{"formula": "Ga1 N1 O2 Zn2", "sg": "Cmc21", "case": "V_{N}, assuming phase equilibrium with the bulk decomposition products", "xc": "r2SCAN with HSE06 band edges", "remark": "further charges may be stable", "defect formation energy E^f for a mid-gap Fermi level [eV]": 0.73}
{"formula": "SrAg2O2", "sg": "I41/amd", "xc": "r2SCAN shifted to the HSE06 gap", "n∞": 2.26, "clamped-ion dielectric permittivity ε(∞)": 5.11, "refractive index at a wavelength of 589 nm": 2.39, "optical birefringence (λ → ∞)": 0.036, "Δn at 589 nm": 0.076, "threshold energy for direct absorption of 1 per micrometer [eV]": 3.23}
{"formula": "Ti3Ag2", "sg": "I4/mmm", "xc": "DFT (r2SCAN)", "C11 [GPa]": 135, "C12 [GPa]": 113, "C13 [GPa]": 102, "C33 [GPa]": 154, "C44 [GPa]": 61.8, "C66 [GPa]": 56.7}
{"formula": "Bi1 I1 Se1", "sg": "Pnma", "case": "temperature: 300 K", "xc": "r2SCAN+rVV10", "phonon frequency at which cumulative κ_lat reaches 50% of the total [cm⁻¹]": 30, "phonon frequency at which cumulative κ_lat reaches 90% of the total [cm⁻¹]": 81}
{"formula": "Fe3 Mn2 O24 P6 V1", "sg": "R3", "xc": "r2SCAN+U", "formation energy from the elements [eV/atom]": -2.3}
{"formula": "Pb5 S4 Se1", "sg": "C2/m", "xc": "r2SCAN+rVV10", "average electron effective mass [mₑ]": 0.18}
{"formula": "1T-HfS2", "sg": "P-3m1", "case": "S_{i}", "xc": "r2SCAN+rVV10 with HSE06 band edges", "(+2/+1) double donor level above the valence band [eV]": 0.06, "(+2/+1) double donor level below the conduction band [eV]": 1.80, "(+1/0) donor level above the valence band [eV]": 0.17, "(+1/0) donor level below the conduction band [eV]": 1.69}
{"formula": "Na1 O4 V1 Zn1", "sg": "I-4", "xc": "DFT (r2SCAN)", "electron DOS effective mass [mₑ]": 1.8, "Nc at room temperature [per cm³]": 6.2e+19, "energy distance from the lowest conduction band to the next [eV]": 0.47, "valence-band hole effective mass [mₑ]": 4.5, "mdh* [mₑ]": 11, "effective density of states for holes at room temperature [per cm³]": 9.6e+20}
{"formula": "Sc2BiN", "sg": "P4/nmm", "xc": "DFT (r2SCAN)", "ħω_p (intraband, unscreened) [eV]": 1.60, "lowest bare plasma energy over all polarisations [eV]": 1.46, "first (lowest) plasmon energy [eV]": 15.05, "solar absorptivity of the opaque material [%]": 56, "light transmittance τv of a 10 nm layer [%]": 31, "hyperbolic window width [eV]": 0.00}
{"formula": "Cs3 La1 Se6 Tm2", "sg": "C2/m", "xc": "r2SCAN+rVV10", "remark": "4f levels left out", "distance to the convex hull [meV per atom]": 9, "density [g/cm3]": 5.75}
{"formula": "O9 Sc1 V3", "sg": "C2/c", "xc": "DFT (r2SCAN)", "formation energy from the elements [eV/atom]": -2.8}
{"formula": "CsCl-type AuZn", "xc": "DFT (r2SCAN)", "DOS(EF) (with SOC) [per eV per atom]": 0.23}
{"formula": "Ge1 La3 S2", "sg": "P-3m1", "xc": "r2SCAN+rVV10", "incompressibility [GPa]": 72}
{"formula": "Hf1 Mg3 Zr3", "sg": "P63/m", "xc": "DFT (r2SCAN)", "plasma frequency ωp [eV]": 1.97, "root-mean-square Fermi velocity [×10⁵ m/s]": 2.09, "ρλ [×10⁻¹⁶ Ω m²]": 30.0, "minimum unscreened plasma frequency [eV]": 1.68, "maximum plasma energy ħω_p [eV]": 2.45, "ρλ product along the best axis [×10⁻¹⁶ Ω m²]": 18.6}
{"formula": "epsilon-MoO3", "case": "[001] axis strained uniaxially by +1.5%", "observed": "unstrained MoO3 (Pnma): volume = 12.68 Å³/atom (diffraction)", "xc": "r2SCAN+rVV10", "mean atomic volume [Å^3/atom]": 12}
{"formula": "a-Si–C–H (48 at.% Si, 38 at.% C and 14 at.% H, 2.254 g/cc)", "xc": "DFT (r2SCAN)", "remark": "a learned potential made the glass", "static relative permittivity εr": 10.607}
{"formula": "Ga4 Mg1 V2", "sg": "I4/mmm", "xc": "DFT (PBEsol)", "frequency of the lowest Γ-point optical mode (negative values denote imaginary frequencies) [cm⁻¹]": 105.3, "e-ph resistivity at room temperature (I ∥ ab) [μΩ-cm]": 34.05, "300 K lattice-scattering resistivity along c [μΩ-cm]": 19.93, "electron-phonon mass enhancement parameter λ": 0.323, "300 K electron mean free path [nm]": 5.918}
{"formula": "Al2 Sr1 Zn2", "sg": "P4/mmm", "xc": "MACE-MPA-0 (machine-learned potential)", "VRH shear modulus G [GPa]": 34.94, "VRH Young's modulus [GPa]": 86.00, "stiffness matrix element C11 [GPa]": 89.58, "stiffness matrix element C12 [GPa]": 22.23, "stiffness matrix element C13 [GPa]": 40.01, "stiffness matrix element C33 [GPa]": 100.2}
{"formula": "RbLiCu2(SO4)2(OH)·H2O", "sg": "Cm", "xc": "DFT (r2SCAN)", "net magnetization [μB per atom]": 0.1}
{"formula": "Cs2 Dy1 Pu2 S6", "sg": "C2/m", "xc": "r2SCAN+rVV10", "remark": "4f levels left out", "calculated energy gap including spin-orbit interaction [eV]": 0.00}
{"formula": "Am1 Cu3 O7 Ra1 Sr1", "sg": "Pmm2", "xc": "r2SCAN+U", "density of electronic states at εF [per eV per atom]": 0.37}
{"formula": "Al1 Ga1 Y4 Zn2", "sg": "R-3m", "xc": "DFT (r2SCAN)", "4d-projected electron count per Y site in the occupied bands": 2.3, "occupied Y 4d band center relative to the Fermi level [eV]": -1.88, "3d-projected electron count per Zn site in the occupied bands": 9.9, "occupied Zn 3d band center relative to the Fermi level [eV]": -7.29, "4s-projected electron count per Ga site in the occupied bands": 1.2, "occupied Ga 4s band center relative to the Fermi level [eV]": -6.34}
{"formula": "AgHSe", "sg": "Aem2", "xc": "PBEsol+D3(BJ)", "frequency of the lowest Γ-point optical mode (negative values denote imaginary frequencies) [cm⁻¹]": 31.37}
{"formula": "P4 S1 Y5", "sg": "I4/m", "xc": "DFT (r2SCAN)", "shear modulus G [GPa]": 65.8, "tensile modulus [GPa]": 160, "Poisson's ratio σ": 0.21, "density [g/cm3]": 4.42, "bulk modulus (K) [GPa]": 92.4, "Ranganathan–Ostoja-Starzewski anisotropy index": 0.41}
{"formula": "LaYZn2As2O2", "sg": "P4mm", "case": "electrons", "xc": "HSE06 + spin-orbit coupling", "absolute Seebeck coefficient S(T = 600 K) at doping level N = 1e+18 cm⁻³ [μV K⁻¹]": -516, "absolute Seebeck coefficient S(T = 600 K) at doping level N = 1e+19 cm⁻³ [μV K⁻¹]": -327, "absolute Seebeck coefficient S(T = 600 K) at doping level N = 1e+20 cm⁻³ [μV K⁻¹]": -182, "absolute Seebeck coefficient S(T = 600 K) at doping level N = 1e+21 cm⁻³ [μV K⁻¹]": -76}
{"formula": "In2 Ir1 O5", "sg": "Cc", "xc": "DFT (r2SCAN)", "density [g/cm3]": 8.56, "formation energy with respect to competing phases [meV per atom]": 84, "atomisation energy per atom [eV/atom]": 4.69, "DOS(EF) [per eV per atom]": 0.12}
{"formula": "orthorhombic Sr2GeSe4(100) covered by orthorhombic ZrSi2(010)", "xc": "r2SCAN+rVV10 with HSE06 band edges", "remark": "this method failed a lab check: a barrier's change between two metals on one substrate", "Schottky barrier to the conduction band [eV]": 0.60, "Schottky barrier to the valence band [eV]": 2.03}
{"formula": "At1 Cl1 H8 N2", "sg": "F-43m", "xc": "MS1", "remark": "doubtful", "directional harmonic mean hole mass ⟨1/mh*⟩⁻¹ [mₑ]": 1.999}
{"formula": "O2 Sr1", "sg": "C2/c", "xc": "r2SCAN shifted to the HSE06 gap", "n∞": 1.73, "clamped-ion dielectric permittivity ε(∞)": 2.98, "refractive index at a wavelength of 589 nm": 1.74, "optical birefringence (λ → ∞)": 0.155, "Δn at 589 nm": 0.162, "Abbe coefficient": 53}
{"formula": "elpasolite Cs2KScCl6", "xc": "r2SCAN and r2SCAN+rVV10", "remark": "has imaginary modes", "clamped-ion dielectric permittivity ε(∞)": 2.68, "refraction index": 1.64, "refractive index anisotropy (Δn)": 0.000, "sub-gap reflectivity R": 0.058, "high-frequency polarizability α∞ [Å³ per formula unit]": 27.0, "highest polar LO phonon frequency [cm⁻¹]": 357}
{"formula": "Ca1 S4 Sr3", "sg": "P4/mmm", "xc": "r2SCAN+rVV10", "K/G": 1.49, "longitudinal elastic wave velocity (vl) [km s⁻¹]": 5.57, "shear wave velocity [km s⁻¹]": 3.31, "average speed of sound [km s⁻¹]": 3.67, "Debye temp. [K]": 368, "minimum phonon thermal conductivity [W/m-K]": 0.77}
{"formula": "S1 Te7 Ti2 W2", "sg": "P3m1", "xc": "MACE-MPA-0 (machine-learned potential)", "remark": "doubtful: it includes the strain energy of another functional's geometry", "formation energy from the elements [eV/atom]": -0.4}